Computed values

C15 PuRu2 by PBE -> volume 17.7 Å³/atom [observed: volume 17.38 Å³/atom (diffraction)]